formula; space group; system; theory; result; observed
monoclinic gallium oxide (Ga2O3); C2/c, monoclinic; -; r2SCAN; volume 10.5 Å³ per atom; Ga2O3 (C2/m): volume = 10.44 Å³/atom (273 K, diffraction)
monoclinic Sc3AsTe2(010) surface; C2/c, monoclinic; 6.0 Å thick film; HSE06; density of states within about 0.2 eV of the Fermi level 0.351 states/eV per atom; -